First-principles data

Task: estimate the r²SCAN result for Ni2RhGa in I-4m2.
Answer: energy of formation -0.31 eV/atom

Task: estimate the r²SCAN result for CaNb on amorphous SiO2 (remark: a learned potential made the glass).
Answer: effective work function 2.982 eV, work function of the parted electrode 2.731 eV and unrelaxed work of separation 2.747 J/m²

Q: What does r2SCAN+rVV10 with HSE06 band edges give for a bilayer with MoTeSe on top of tungsten disulfide (remark: this method failed a lab check: barrier for holes)?
A: The hole barrier from the lower sheet into the upper is -0.085 eV.

Task: estimate the MACE-MPA-0 (machine-learned potential) result for Mg2TiGeO6 in C2/m.
Answer: lowest optical phonon at the zone centre (negative if imaginary) -104.6 cm⁻¹

Q: What does r²SCAN give for BaSrNF in R3m (remark: signs depend on the cell's orientation)?
A: The Pockels coefficient (r22) is 11.9 pm/V, the Pockels coefficient (r13) is 8.52 pm/V, the Pockels coefficient (r51) is 7.11 pm/V and the Pockels coefficient (r33) is -0.92 pm/V.

Task: estimate the HSE result for Al4(PO4)3(OH)3 in C2/c.
Answer: calculated least direct gap 7.80 eV and calculated band gap with spin-orbit coupling 7.76 eV

Task: estimate the r²SCAN result for MgAg2Au in P4/mmm, no. 123.
Answer: volume 17.4 Å³/atom

Task: estimate the r²SCAN result for LaRh2Ge2 in P4/nmm.
Answer: volume 18.6 Å³/atom

Q: What does r2SCAN+rVV10 give for Li2PbThCl8 in P-1, no. 2?
A: The electron mass (along c) is 1.4 m_e, the electron mass (at 18° from [110]) is 18 m_e and the electron mass (at 21° from [1−10]) is 29 m_e.

Task: estimate the r²SCAN result for Zn3InGaO6 in Cm.
Answer: elastic constant (C44) 53.7 GPa, elastic constant (C55) 51.7 GPa, elastic constant (C66) 50.5 GPa, elastic constant (C15) 0.5 GPa, elastic constant (C25) 3.1 GPa and elastic constant (C35) -5.9 GPa

Task: estimate the r²SCAN result for tetragonal Cs2AgF4.
Answer: mean field temperature 308 K, Curie Weiss temperature 308 K and magnon bandwidth 387 meV
Experiment gives Cs2AgF4 (Cmce) a Curie-Weiss temperature of 30 K (from the paramagnetic susceptibility).

Q: What does r²SCAN give for CaAgAs2 in Pnma, no. 62?
A: The density is 5.64 g/cm³, the energy above competing phases is 96 meV/atom, the cohesive energy is 3.25 eV/atom and the states at Fermi level is 0.56 per eV per atom.

Q: What does MS1 give for a substitutional Cd impurity at the In site (site 1 of 3) in In3Ga3As2Sb4 in P3m1, no. 156 (1 in 9) (remark: doubtful: it includes the strain energy of another functional's geometry)?
A: The substitution energy is 0.32 eV.

Q: What does r²SCAN give for high-temperature clinoenstatite (magnesium metasilicate) in C2/c, no. 15?
A: The rms displacement along one axis at 0 K (Mg) is 0.050 Å, the rms displacement along one axis at 0 K (Si) is 0.040 Å and the rms displacement along one axis at 0 K (O) is 0.054 Å.

Task: estimate the PET-OMAD-S (machine-learned potential) result for AgCuZnSiS4 in I-4, no. 82.
Answer: energy of formation -0.53 eV/atom

Q: What does r²SCAN give for Cs5Te3 in I4/m, no. 87?
A: The bulk modulus is 13 GPa.